Calculated properties

CdCl2-type NiI<sub>2</sub> was studied in r2SCAN+D3, where its enthalpy of formation equals -0.33 eV per atom. Experimentally, NiI2 (R-3m) has a formation enthalpy of -86 kJ/mol, or -0.297 eV/atom (hexagonal). Ag3SnP7 (P21/m) was studied in r²SCAN, where its E<sub>hull</sub> equals 0.0 meV atom⁻¹, its cohesion energy equals 3.32 eV per atom, its ρ<sub>calc</sub> equals 4.95 g/cm3 and its spin-orbit-corrected formation energy per atom equals -0.087 eV per atom. TeO2 (P-421m) (element: O) was studied in harmonic phonons in HSE06+D3 (as a correction to r2SCAN+rVV10's), where its lowest ω<sub>opt</sub>(Γ) from HSE06 (< 0 if imaginary) equals 97 cm⁻¹, its HSE06 highest zone-center phonon frequency without the non-analytical correction equals 819 cm⁻¹, its wavenumber of the softest cell-doubling phonon with the HSE06 hybrid functional (negative when imaginary) equals 31 cm⁻¹, its frequency of the most unstable phonon mode in HSE06 (negative, or 0 if all modes are stable) equals 0 cm⁻¹, its maximum phonon frequency (HSE06) equals 842 cm⁻¹ and its average phonon frequency (HSE06) equals 339 cm⁻¹. Experimentally, TeO2 (P41212) has a highest zone-centre phonon of 786 cm⁻¹ (at 85 K, by Raman scattering, on a single crystal). Within r²SCAN, TbAg2Si2 (I4/mmm) is found to have a ⟨q<sub>Bader</sub>⟩(Tb) of 1.63 e, a ⟨q<sub>Bader</sub>⟩(Ag) of -0.37 e and a ⟨q<sub>Bader</sub>⟩(Si) of -0.44 e. Within r²SCAN, Mo<sub>2</sub>GaB (P6<sub>3</sub>/mmc, No. 194) is found to have a calculated bandgap energy of 0.00 eV. Within r²SCAN, the (111) face of FeAl<sub>2</sub> (Fddd, No. 70) (Al termination above Al and Fe, from the bulk band edges) is found to have a valence band maximum below the vacuum level of 4.32 eV. InMoO3 (R32) (start: HSE06) was studied in spin-polarised G₀W₀@HSE06 (with PBEsol+U's spin-orbit coupling added), where its SOC-corrected G₀W₀ bandgap (HSE06 starting point) equals 2.30 eV, its CBM spin splitting (G0W0+SOC, HSE06 starting point) equals 0.00 eV and its HSE06+G0W0+SOC energy of the lowest empty d level relative to the conduction band minimum equals 1.31 eV. TlAlCl<sub>4</sub> (Pnma, No. 62) was studied in r2SCAN and r2SCAN+rVV10 (remark: has imaginary modes), where its ion-clamped dielectric constant equals 2.99, its refractive index equals 1.73, its linear birefringence equals 0.052, its reflectivity below the band gap equals 0.071, its electronic polarizability volume equals 16.1 Å³ per formula unit and its largest ω<sub>LO</sub> among the polar modes equals 530 cm⁻¹. ordered Hf<sub>0.5</sub>Zr<sub>1.5</sub>Pd (P4mm, No. 99) (8 GPa) was studied in WC, where its density of states N(E) averaged over approximately E<sub>F</sub> ± 0.2 eV equals 0.662 states/eV per atom. Within HSE06 + SOC, the Al<sub>x</sub>Ga<sub>1−x</sub>As (x = 0.25)–GaAs heterointerface on a (001) GaAs substrate is found to have a barrier height for electrons going from Al<sub>0.25</sub>Ga<sub>0.75</sub>As to GaAs of -0.174 eV, a barrier height for holes going from Al<sub>0.25</sub>Ga<sub>0.75</sub>As to GaAs of -0.145 eV, a calculated energy gap of Al<sub>0.25</sub>Ga<sub>0.75</sub>As of 1.623 eV and a calculated energy gap of GaAs of 1.304 eV. In the lab, the interface of GaAs with Al0.25Ga0.75As shows a conduction band offset of 0.2 eV (in size, approximate composition) and a valence band offset of 0.1 eV (in size, approximate composition). Ga<sub>2</sub>Te<sub>2</sub>S (Cc, No. 9) was studied in r2SCAN+rVV10 shifted to the HSE06 gap, where its 589 nm refractive index for polarization 30° off the c-axis equals 3.08, its refractive index along the b axis at 589 nm equals 3.31 and its index of refraction at 589 nm along a principal axis tilted 59° from a equals 3.59. Within PET-OMAD-S (machine-learned potential), the (001) face of Au<sub>2</sub>Pd<sub>3</sub>Sn<sub>2</sub> (C2/m, No. 12) (film thickness 19.6 Å) is found to have a specific surface energy of 0.98 J/m2. Within r2SCAN+U, ErNiO<sub>3</sub> (P2<sub>1</sub>/c, No. 14) is found to have a bulk/shear modulus ratio of 2.18, a longitudinal sound velocity v<sub>L</sub> of 6.07 km/s, a speed of sound (transverse waves) of 3.24 km/s, a v<sub>m</sub> of 3.62 km/s, a Debye temperature θ<sub>D</sub> of 494 K and a κ<sub>ph</sub>,min of 1.5 W/m·K. Within r²SCAN, LaAg4Ga8 (I4/mmm) is found to have a ρλ along the worst axis of 21.9 ×10⁻¹⁶ Ω m². Within r²SCAN, Cs2SrP2O6 (R-3m) is found to have a cesium electric field gradient (V<sub>zz</sub>) of 8.53 ×10²¹ V/m², an electric field gradient asymmetry η at the cesium nucleus of 0.00, a modulus of the cesium nuclear quadrupole coupling e²Qq/h of 0.708 MHz, a highest-frequency Cs NQR line of 0.152 MHz, a strontium electric field gradient (V<sub>zz</sub>) of 3.83 ×10²¹ V/m² and an electric field gradient asymmetry η at the strontium nucleus of 0.00. Within r2SCAN shifted to the HSE06 gap, FrRbSnO<sub>3</sub> (C2/c, No. 15) is found to have a zero-frequency electronic refractive index of 1.79, an ion-clamped dielectric constant of 3.22, a 589 nm refractive index of 1.83, a long-wavelength birefringence of 0.053, a double refraction for 589 nm light of 0.060 and an Abbe no. of 30. SrPtAs (P-6m2, No. 187) was studied in r²SCAN, where its density of states at the Fermi energy including spin-orbit interaction equals 0.54 per eV per atom. Within r²SCAN, LiBe<sub>2</sub>AlS<sub>4</sub> (I-4, No. 82) is found to have a net magnetization of 0.00 Bohr magnetons per atom. Within DD-RSH-CAM, the Zr<sub>In</sub> defect in zinc-blende InSb (remark: further charges may be stable) is found to have a transition level ε(+1/0) measured from the VBM of 0.40 eV and a donor ionization energy (+1/0) of 0.00 eV. Within PBEsol, the Ni<sub>S</sub><sup>0</sup> defect (next to 1 Ni and 3 Rh) in Rh<sub>5</sub>NiS<sub>8</sub> (I-4m2, No. 119) (28-atom supercell, elemental reference states) (remark: doubtful: the cell isn't fully relaxed) is found to have a defect formation energy of 3.18 eV. Li4MnO4 (P-1) was studied in r2SCAN+U, where its E<sub>hull</sub> equals 116 meV atom⁻¹ and its ρ<sub>calc</sub> equals 3.00 g/cm3. Ni<sub>9</sub>Pt (P2/m, No. 10) was studied in r²SCAN, where its cell volume per atom equals 11.1 Å³ per atom. Within r2SCANh, PrY<sub>3</sub>H<sub>6</sub> (R-3m, No. 166) (remark: the crystal is unstable) is found to have an energy cost of H<sub>2</sub> loss of 2.34 eV per molecule. Y<sub>3</sub>RhPd<sub>2</sub>Sn<sub>3</sub> (P-62m, No. 189) was studied in r²SCAN, where its yttrium electric field gradient (V<sub>zz</sub>) equals -0.56 ×10²¹ V/m², its electric field gradient asymmetry η at the yttrium nucleus equals 0.46, its rhodium electric field gradient (V<sub>zz</sub>) equals 9.50 ×10²¹ V/m², its electric field gradient asymmetry η at the rhodium nucleus equals 0.00, its palladium electric field gradient (V<sub>zz</sub>) equals 14.8 ×10²¹ V/m² and its electric field gradient asymmetry η at the palladium nucleus equals 0.00. Lu on Hf's site in amorphous HfO2 was studied in HSE06 (remark: this method failed its lab check; a learned potential made the glass), where its standard deviation over sites of the 0/-1 transition level above the valence band edge equals 0.23 eV. Within r2SCAN+U+rVV10, KCaMnCl6 (C2/c) is found to have an E<sub>hull</sub> of 53 meV atom⁻¹ and a ρ<sub>calc</sub> of 2.27 g/cm3. Within HSE06, Ti<sub>2</sub>RhCu<sub>3</sub>Al<sub>2</sub> (P3m1, No. 156) is found to have a density of states N(E) averaged over approximately E<sub>F</sub> ± 0.2 eV of 0.464 states/eV per atom. The (100) face of CoF<sub>2</sub> (P4<sub>2</sub>/mnm, No. 136) (F termination above Co, from the bulk band edges) was studied in r2SCAN+U, where its CBM depth below vacuum equals 3.86 eV. Within r²SCAN, La<sub>2</sub>Pd<sub>3</sub>AgAl<sub>4</sub> (P-4m2, No. 115) is found to have a lanthanum electric field gradient (V<sub>zz</sub>) of 6.20 ×10²¹ V/m², an electric field gradient asymmetry η at the lanthanum nucleus of 0.08, a modulus of the lanthanum nuclear quadrupole coupling e²Qq/h of 30.9 MHz, a highest-frequency La NQR line of 6.61 MHz, a silver electric field gradient (V<sub>zz</sub>) of 2.45 ×10²¹ V/m² and an electric field gradient asymmetry η at the silver nucleus of 0.00. Within HSE06, the Pb<sub>In</sub> defect in InGaZnO<sub>4</sub> glass (averaged over sites) (remark: this method missed its lab check; a learned potential made the glass; often inside a band) is found to have an unrelaxed charge transition level from E<sub>VBM</sub>, 0 → -1 in the 0 geometry of 2.79 eV and an energy separation from the vertical 0 → -1 level up to the conduction band edge of -0.10 eV. Within r²SCAN, CrHfN<sub>2</sub> (I4<sub>1</sub>/amd, No. 141) is found to have a relative change in magnetic moment per unit volumetric strain, (dM/M)/(dV/V) of 0.82 and a hydrostatic bulk modulus of 238 GPa. LaO (Fm-3m, No. 225) was studied in r²SCAN, where its highest zone-center phonon frequency of the computed cell equals 339.4 cm⁻¹.